Simulation summary

Task: estimate the PBEsol result for ZrRuRhZn (space group Pmmm, no. 47).
Answer: formation energy from the elements -0.54 eV atom⁻¹

Task: estimate the r2SCAN+U result for LaCeO2Cl2 (space group P4mm, no. 99).
Answer: formation energy from the elements -3.53 eV atom⁻¹

Task: estimate the SCAN result for CsLu7Se11 (space group Cmce).
Answer: calculated energy band gap 1.81 eV

Task: estimate the r2SCAN+SOC result for p-type carriers in Sr3GeS4 (space group Pmn21, no. 31).
Answer: Seebeck coefficient (1e+18 cm⁻³ doping, 900 K) 656 μV/K, Seebeck coefficient (1e+19 cm⁻³ doping, 900 K) 458 μV/K, Seebeck coefficient (1e+20 cm⁻³ doping, 900 K) 263 μV/K and Seebeck coefficient (1e+21 cm⁻³ doping, 900 K) 97 μV/K

Q: What does r²SCAN give for AgCuSe (space group Cmcm, no. 63)?
A: The electron band mass is 0.32 m_0.

Q: What does r²SCAN give for the (10-10) facet of Y3Pd2Zn (space group P-3m1, no. 164) (t_film = 12.8 Å)?
A: The ⟨dNN⟩ is 2.903 angstrom, the slab thickness between the outermost nuclei is 11.46 angstrom and the shortest nearest-neighbor distance is 2.742 angstrom.

Task: estimate the r²SCAN result for Y2Ni3Cu4 (space group Fmmm).
Answer: atomic volume 14.4 Å³ per atom

Task: estimate the r2SCAN with HSE06's opening result for amorphous SiO2/largely crystalline HfO2 with an oxide layer of 75% Mg and 25% V (remark: a learned potential made the glass).
Answer: calculated energy gap of the slab 3.383 eV

Task: estimate the r2SCAN+rVV10 result for C2H5Cd2N5O8S2 (space group P-1).
Answer: nearest-neighbour bond length d(N–H) 1.01 angstrom, nearest-neighbour bond length d(C–N) 1.32 angstrom, nearest-neighbour bond length d(O–S) 1.45 angstrom and nearest-neighbour bond length d(Cd–N) 2.19 angstrom

Task: estimate the r²SCAN result for YIrP (space group P213, no. 198).
Answer: Vzz at the Y nucleus 2.98 ×10²¹ V/m², η of the EFG at Y 0.00 and η of the EFG at P 0.00

Q: What does r²SCAN give for Mg2SnS4 (space group Pnma)?
A: The bulk elastic modulus is 55 GPa.

Q: What does r²SCAN give for an interstitial oxygen atom (O_i) in Ni2Si3 (space group P63/mmc, no. 194) (remark: with the framework broken)?
A: The single-atom oxygen binding energy in the host is 1.44 eV.

Q: What does r²SCAN give for YHf3N5 (space group Cmcm, no. 63)?
A: The bulk elastic modulus is 225 GPa.

Q: What does r2SCAN+rVV10 give for KSbCl6 (space group C2/c, no. 15)?
A: The root-mean-square displacement of K along one axis at 0 K is 0.071 angstrom, the root-mean-square displacement of Sb along one axis at 0 K is 0.045 angstrom and the root-mean-square displacement of Cl along one axis at 0 K is 0.070 angstrom.

Q: What does r²SCAN give for Hf2Al (space group I4/mcm, no. 140)?
A: The a-axis length is 6.805 angstrom, the cell length c is 5.242 angstrom, the mass density is 10.51 g cm⁻³, the ⟨dNN⟩ is 2.806 angstrom and the shortest nearest-neighbor distance is 2.621 angstrom.
In experiments on it, a = 6.775 Å (polycrystal, X-ray powder diffraction) and the density is 10.283 g/cm³ (X-ray).

Q: What does PBEsol give for Hf4PdGa (space group I422, no. 97)?
A: The basal-plane ρλ is 24.84 10⁻¹⁶ Ω m², the c-axis resistivity scaling figure of merit (ρ0λ) is 10.39 10⁻¹⁶ Ω m², the Poisson's ratio νH in the Hill approximation is 0.405, the isotropic aggregate VP is 3.652 km s⁻¹, the vt (polycrystal) is 1.457 km s⁻¹ and the elastic-constant Debye temperature TD is 184.0 K.

Task: estimate the r2SCAN+SOC result for BaScTe2F (space group P4/mmm, no. 123).
Answer: valence-band spin splitting Δv 0.00 meV, k-linear spin-splitting coefficient of the valence band 0.00 eV Å, spin splitting of the conduction band 0.00 meV and linear spin-splitting coefficient of the conduction band 0.00 eV Å

Task: estimate the r²SCAN result for the (110) facet of Fe6Ge5 (space group C2/m, no. 12) (outermost layer half a plane of FeGe, subsurface Ge).
Answer: work function Φ 4.44 eV

Q: What does r²SCAN give for Nb5Mo4Cu (space group P4/mmm, no. 123)?
A: The niobium 4d density of states at the Fermi energy per eV per niobium atom is 0.67, the molybdenum 4d density of states at the Fermi energy per eV per molybdenum atom is 0.65 and the copper 3d density of states at the Fermi energy per eV per copper atom is 0.29.

Task: estimate the r2SCAN+U result for PbBiMnO4 (space group P21/c, no. 14).
Answer: energy of the lowest non-ferromagnetic order relative to the ferromagnetic state -32 meV per magnetic atom

Q: What does SCAN+rVV10 give for CaPtSiGe2 (space group I4mm, no. 107)?
A: The average DOS within approximately ±0.2 eV of the Fermi level is 0.297 states/eV per atom.

Task: estimate the r²SCAN result for Cu9S5 (space group R-3m, no. 166).
Answer: ε2^inter(0.5 eV) 16, ε2^inter(0.75 eV) 3.7, ε2^inter(1 eV) 2.3, ε2^inter(1.25 eV) 1.5, ε2^inter(1.5 eV) 0.61 and ε2^inter(2 eV) 5.3

Q: What does r²SCAN give for Ba4Pt2Ga3 (space group C2/m, no. 12)?
A: The nearest-neighbour bond length d(Pt–Ga) is 2.57 angstrom, the nearest-neighbour bond length d(Ba–Pt) is 3.24 angstrom and the nearest-neighbour bond length d(Ba–Ga) is 3.38 angstrom.

Q: What does SevenNet-l3i5 (machine-learned potential) give for Mg3Zn3S2Se4 (space group Cm, no. 8)?
A: The wavenumber of the lowest-lying optical phonon at the Brillouin zone centre (negative if imaginary) is 47.71 1/cm.

Q: What does r²SCAN give for the (110) surface of La3Pt2Cu4 (space group C2/m) (7.9 Å film)?
A: The E_surf is 1.22 J m⁻².

Q: What does r2SCAN+rVV10 give for Rb2PbHBr5 (space group Cmc21, no. 36)?
A: The Vzz at the Pb nucleus is -16.3 ×10²¹ V/m², the η of the EFG at Pb is 0.43, the Vzz at the H nucleus is 1.73 ×10²¹ V/m², the η of the EFG at H is 0.03, the modulus of the hydrogen nuclear quadrupole coupling e²Qq/h is 0.119 MHz and the frequency of the uppermost H NQR line is 0.090 MHz.

Task: estimate the r²SCAN result for LaNiIn6 (space group P4/mmm).
Answer: stiffness matrix element C11 103 GPa, stiffness matrix element C12 36.5 GPa, stiffness matrix element C13 53.9 GPa, stiffness matrix element C33 93.4 GPa, stiffness matrix element C44 31.0 GPa and stiffness matrix element C66 34.6 GPa

Task: estimate the r²SCAN result for ordered Ca5Mg0.5Cd0.5 (space group I4/mmm, no. 139).
Answer: average DOS within approximately ±0.4 eV of the Fermi level 0.944 states/eV per atom, highest Γ-point phonon frequency of the simulation cell 206.3 1/cm and ΔH_mix relative to Ca5Mg (P4/mmm) and Ca5Cd (P4/mmm) 2.949 meV atom⁻¹

Task: estimate the r²SCAN result for gamma-K2CO3.
Answer: mean Bader basin volume V_Bader of K 19.1 Å^3, mean Bader basin volume V_Bader of C 3.6 Å^3 and mean Bader basin volume V_Bader of O 16.9 Å^3

Task: estimate the r²SCAN result for La2Pd5Ga (space group I4mm, no. 107).
Answer: ε1 at 633 nm -0.81 and imaginary part of the dielectric constant at a wavelength of 633 nm 16

Task: estimate the r²SCAN result for Zn2GeSe4 (space group I-4, no. 82).
Answer: bandgap pressure coefficient αP 48.3 meV/GPa, calculated hydrostatic deformation potential of the gap (dE_g/dlnV) -2.14 eV, calculated rate of change of the minimum vertical gap with the natural logarithm of volume -2.14 eV and bulk modulus B 44.4 GPa

Q: What does r²SCAN give for Y6Se3S2 (space group C2/m, no. 12)?
A: The yttrium 4d density of states at the Fermi energy per eV per yttrium atom is 0.68, the selenium 4p density of states at the Fermi energy per eV per selenium atom is 0.066 and the sulfur 3p density of states at the Fermi energy per eV per sulfur atom is 0.065.